Formula & Symmetry & System & Theory & Remark & Result & experiment \\
\hline
Cs2AgBiBr6 double perovskite & - & pressure: 4 GPa & DFT-r2SCAN & - & unit-cell edge length a 10.91 Å; density 5.433 g/cm3; mean nearest-neighbor separation 2.923 Å; shortest Ag–X distance (X in the first shell) 2.677 Å; maximum distance from Ag to its first-shell neighbors 2.677 Å; ΔV/V -10.94 % & Cs2AgBiBr6 (Fm-3m) at ambient pressure: a = 11.271 Å \\
BaMn2Sb2 (barium manganese antimonide) & I4/mmm & - & r2SCAN0 & - & unit-cell edge length a 4.478 Å; cell length c 14.619 Å & a = 4.418, c = 14.4 Å (powder, Guinier X-ray diffraction) \\
Bi2Se2ClI & P3m1 & Te substituting for I, 1 in 4 & r2SCAN+D3(BJ) & - & unit-cell edge length a 4.150 Å; cell length c 12.90 Å; average distance from the dopant site to its 3 nearest neighbors 3.095 Å; relative change in volume per atom -0.574 % & - \\
corundum-type Mg4Ta2O9 & - & - & HSE06+D3 & - & unit-cell edge length a 5.111 Å; cell length c 13.891 Å & a = 5.163, c = 14.035 Å (single crystal, single-crystal X-ray diffraction) \\
Pb3MgSe4 (lead magnesium selenide) & R-3m & -0.75% uniaxial deformation along [1-100] & DFT-r2SCAN & - & unit-cell edge length a 4.210 Å; cell length c 42.21 Å; density 7.360 g/cm3; mean nearest-neighbor separation 2.962 Å; shortest Pb–X distance (X in the first shell) 3.049 Å; maximum distance from Pb to its first-shell neighbors 3.093 Å & - \\
Co7Ag intermetallic & Fmm2 & +2% isotropic strain within the (001) plane & DFT-PBEsol & - & unit-cell edge length a 5.115 Å; b-axis length 8.282 Å; cell length c 8.605 Å; density 9.483 g/cm3; mean nearest-neighbor separation 2.453 Å; shortest Ag–X distance (X in the first shell) 2.489 Å & - \\
GeSiC2 & R3m & +1% uniaxial deformation along [0001] & DFT-r2SCAN & - & unit-cell edge length a 3.151 Å; cell length c 16.33 Å; density 4.424 g/cm3; mean nearest-neighbor separation 1.778 Å; shortest Ge–X distance (X in the first shell) 1.970 Å; maximum distance from Ge to its first-shell neighbors 1.970 Å & - \\
NbWMo2Te8 & P-6m2 & S substituting for Te (site 1 of 4), 1 in 32 & r2SCAN+rVV10 & - & unit-cell edge length a 3.564 Å; cell length c 28.21 Å; average distance from the dopant site to its 3 nearest neighbors 2.430 Å; relative change in volume per atom -0.841 % & - \\
Tl2O3 (thallium oxide) & Ia-3 & - & SCAN & - & unit-cell edge length a 10.601 Å & a = 10.57 Å (D5_3 (bixbyite type)) \\
In4Te3 & Pnnm & - & DFT (LDA) & - & unit-cell edge length a 12.545 Å; b-axis length 15.157 Å; cell length c 4.428 Å & a = 12.756, b = 15.63, c = 4.441 Å (diffraction, on the paper's own axes) \\
B20 CrSi & - & - & vdW-DF-cx & - & unit-cell edge length a 4.563 Å & a = 4.629 Å (cubic B20, X-ray diffraction) \\
In2Al4As3P3 & P3m1 & -0.75% biaxial strain in the (0001) plane & DFT-HSE06 & - & unit-cell edge length a 4.007 Å; cell length c 19.89 Å; density 3.933 g/cm3; mean nearest-neighbor separation 2.418 Å; shortest As–X distance (X in the first shell) 2.438 Å; maximum distance from As to its first-shell neighbors 2.631 Å & - \\
AgNCO & R-3 & - & DFT-HSE06 & doubtful: two programs disagree under PBEsol & unit-cell edge length a 16.11 Å & a = 15.39, c = 5.713 Å (diffraction) \\
szomolnokite (FeSO4·H2O) & - & - & revPBE+D3 & D3 may have made this false & unit-cell edge length a 6.990 Å; b-axis length 7.675 Å; cell length c 7.646 Å; unit-cell angle β 116.45 deg & a = 7.04, b = 7.576, c = 7.745 Å (single crystal, 113 K, single-crystal XRD, on the paper's own axes) \\
Mn2Ga3 intermetallic & P-3m1 & -2.4% isotropic strain within the (0001) plane & DFT-PBEsol & - & unit-cell edge length a 3.994 Å; cell length c 4.969 Å; density 7.719 g/cm3; mean nearest-neighbor separation 2.411 Å; shortest Ga–X distance (X in the first shell) 2.377 Å; maximum distance from Ga to its first-shell neighbors 2.977 Å & - \\
SiHBr3 & P6_3 & pressure: 2 GPa & HSE06+D3 & - & unit-cell edge length a 6.864 Å; cell length c 6.349 Å; density 3.446 g/cm3; mean nearest-neighbor separation 1.896 Å; shortest Si–X distance (X in the first shell) 1.459 Å; maximum distance from Si to its first-shell neighbors 1.459 Å & - \\